## PdS2O5 (Cmcm)
r2SCAN+rVV10 results
electron m* (∥ c): 0.99 m0
electron m* (∥ b): 2.0 m0
m$_e$*[100]: 31 m0

## NaVSe$_2$ (R$\bar{3}$m)
r2SCAN + spin-orbit coupling results
μ$_{orb}$ of V (spins ∥ a): -0.037 μ_B
μ$_{orb}$ of Se (spins ∥ a): 0.004 μ_B

## Ba$_5$P$_2$O$_2$ (Ima2), 300 K
r2SCAN+rVV10 results
lattice thermal conductivity: 0.77 W/(m·K)
κ$_{lat}$ without phonon-isotope scattering: 0.77 W/(m·K)
phonon thermal conductivity κ$_{ph}$ in grains of size 100 nm: 0.69 W/(m·K)
lattice thermal diffusivity α$_L$: 0.60 mm²/s
volumetric heat capacity at constant volume: 1.28 MJ/(m³ K)
anharmonic phonon line width in % of frequency (heat-capacity-weighted average): 7.3

## C$_{10}$H$_{10}$Cl$_4$N$_2$Pt (C2/m), at 3 GPa
r2SCAN+D3(BJ) results
atomic volume: 10.2 A^3/atom
expt.: C10H10Cl4N2Pt (C2/m) at ambient pressure: volume = 11.74 Å³/atom (173 K, diffraction)

## Li2CeCl6 (P-31c)
r2SCAN+rVV10 results
conduction-band density-of-states effective mass: 48 m0
N$_C$ (300 K): 8.3e+21 cm^-3
energy separation between the two lowest conduction bands: 0.00 eV
m$_h$*: 4.4 m0
density of states effective mass of holes: 8.6 m0
N$_V$ (300 K): 6.4e+20 cm^-3

## KLi$_2$(OH)$_3$ (P2$_1$/m)
r2SCAN+rVV10 and r2SCAN results
electron polaron coupling constant α: 3.57
binding energy of the electron polaron: 196 meV
polaronic electron mass: 1.2 m0
mean polar LO phonon energy: 52 meV

## NaHgGaBr$_4$ (C2/m)
r2SCAN+rVV10 results
Br 4p-band center vs. VBM (occupied states): -2.24 eV

## K$_2$AgCaBr$_5$ (Cmc2$_1$)
r2SCAN+rVV10 results
distance between the nearest silver and bromine atoms: 2.58 Å
distance between the nearest calcium and bromine atoms: 2.87 Å
distance between the nearest potassium and bromine atoms: 3.22 Å

## SrCaSeS (R3m), 600 K
r2SCAN+rVV10 results
Λ$_{median}$ of heat-carrying phonons: 16 nm
median phonon group velocity (heat-carrying modes): 2.4 km/s
median τ of heat-carrying phonons: 5.9 ps

## VTe$_5$ (Cmcm)
r2SCAN+rVV10 results
electric field gradient V$_{zz}$ at V: 3.28 ×10²¹ V/m²
quadrupole asymmetry parameter for vanadium: 0.21
unsigned quadrupole coupling constant (QCC) of V: 4.13 MHz
highest pure quadrupole resonance frequency of vanadium: 0.881 MHz

## Y$_2$O$_2$(CO$_3$) (yttrium oxycarbonate) (Cmcm)
DFT (r2SCAN) results
wavenumber of the most intense infrared band: 1481 1/cm
integrated molar absorption coefficient of the strongest IR band: 1867 km/mol
combined IR intensity of all vibrational modes: 6971 km/mol
highest polar LO phonon frequency: 1577 1/cm

## LiInThTe$_3$ (Cmcm)
r2SCAN+rVV10 results
distance between the nearest lithium and tellurium atoms: 2.74 Å
distance between the nearest thorium and tellurium atoms: 3.13 Å
distance between the nearest indium and tellurium atoms: 3.39 Å

## Sc$_6$C$_2$Se$_3$S (C2/m)
DFT (r2SCAN) results
electric field gradient V$_{zz}$ at C: -0.06 ×10²¹ V/m²
quadrupole asymmetry parameter for carbon: 0.86
electric field gradient V$_{zz}$ at S: -0.70 ×10²¹ V/m²
quadrupole asymmetry parameter for sulfur: 0.09
unsigned quadrupole coupling constant (QCC) of S: 1.17 MHz
highest pure quadrupole resonance frequency of sulfur: 0.588 MHz

## (100)-oriented Y$_2$CuGa$_2$ surface (C2/m), Cu-terminated, with Y beneath
DFT (r2SCAN) results
outward relaxation of surface Cu atoms relative to the slab center: -0.35 Å

## Mn$_2$Ga$_9$ (P2$_1$/c)
DFT (r2SCAN) results
formation enthalpy: -0.02 eV atom⁻¹

## FeCo$_2$Ni (P4/mmm)
DFT-PBEsol results
net spin moment: 1.60 μB per atom

## CePt$_3$Be$_2$ (P6/mmm)
DFT (r2SCAN) results
n(Ce 5d) per atom summed over filled states: 2.0
barycentre of the filled part of the Ce 5d band referenced to the Fermi energy: -3.37 eV
n(Ce 4f) per atom summed over filled states: 1.2
barycentre of the filled part of the Ce 4f band referenced to the Fermi energy: -0.46 eV
n(Pt 5d) per atom summed over filled states: 8.8
barycentre of the filled part of the Pt 5d band referenced to the Fermi energy: -4.06 eV

## Cd$_2$Pb$_3$S$_3$Se$_2$ (R$\bar{3}$m)
PET-OMat-S (machine-learned potential) results
atomic volume: 25.6 A^3/atom

## UBi2 (Pnma)
hybrid DFT (HSE06) results
N(E) within ~0.4 eV of E$_F$: 0.513 states/eV per atom
DOS spin polarization near E$_F$: 27.23 %
largest atomic spin magnetic moment: 2.548 μ_B
expt.: UBi2 (phase not stated): ordered moment = 2.1 μB (for U, 78 K, neutron diffraction)

## film of Rh(001) on GeO$_2$(110) (rutile type)
r2SCAN+rVV10 with HSE06 band edges results
barrier height Φ$_{Bn}$: 1.08 eV

## Fe$_7$Ni (Im$\bar{3}$m)
DFT (r2SCAN) results
lightness in the CIE L*a*b* color space: 79
CIELAB a* (+ red, − green): 0.00
b* value: 4
C* (CIELAB color): 4

## MgMn2Cl6 (C2/m), neutral Cl vacancy (next to 3 Mn), 36-atom cell, from the pure elements
BEEF-vdW results
remark: not the ground state; doubtful: it includes the strain energy of another functional's geometry
E$_f$: 3.29 eV

## Zr$_2$CuAs$_4$ (P$\bar{4}$m2), -1.5% biaxial strain parallel to (001)
hybrid DFT (HSE06) results
calculated band-gap energy: 0.00 eV

## BaBiO$_2$Cl (Cmcm), 600 K
DFT (r2SCAN) results
median v$_g$ (heat carriers, highest-κ direction): 1.7 km/s
median lifetime of heat-carrying phonons along the direction of highest thermal conductivity: 5.3 ps

## SnGe (P$\bar{6}$m2), -1.5% strain applied along the [0001] axis
r2SCAN+SOC results
N(E) within ~0.2 eV of E$_F$: 0.027 states/eV per atom
energy relative to the unstrained structure: 2.475 meV per atom
uniaxial normal stress (compression negative): -1.847 GPa

## SrCuPtGe2 (I-4m2)
PET-OMAD-S (machine-learned potential) results
C$_{11}$: 147.6 GPa
C$_{12}$: 28.12 GPa
C$_{13}$: 65.09 GPa
C$_{33}$: 129.2 GPa
C$_{44}$: -0.04 GPa

## Ru$_8$Ga (I4/mmm)
DFT (r2SCAN) results
frequency of the lowest Γ-point optical mode (negative values denote imaginary frequencies): 127.2 1/cm

## ScCu8Sn3 (P3m1)
MS-PBEl results
N(E) within ~0.4 eV of E$_F$: 0.354 states/eV per atom

## amorphous Ca60Al30Ga10
DFT (r2SCAN) results
remark: a learned potential made the glass; not converged
Seebeck coefficient at 300 K: 3.4 μV/K

## Y$_3$ReO$_7$ (C222$_1$)
DFT (r2SCAN) results
ω$_{max}$: 812 1/cm
highest long-wavelength LO phonon frequency ω$_{LO}$: 812 1/cm
phonon band centre: 337 1/cm
Debye temp. (from avg. phonon frequency): 647 K
maximum phonon gap: 33 1/cm
zero-point energy: 62.7 meV per atom

## zinc-blende cadmium telluride, Fe at the Cd position (Fe$_{Cd}$)
r2SCAN+rVV10 with HSE06 band edges results
number of unpaired electrons in the +1 charge state: 5
number of unpaired electrons in the 0 charge state: 4

## NbRh$_3$ (Pm$\bar{3}$m), 600 K
DFT (r2SCAN) results
cubic anharmonic force as a percentage of the harmonic force at classical thermal displacements: 19
four-phonon scattering as a percentage of all scattering of heat-carrying phonons: 36
percentage contribution of tunneling to thermal conductivity: 1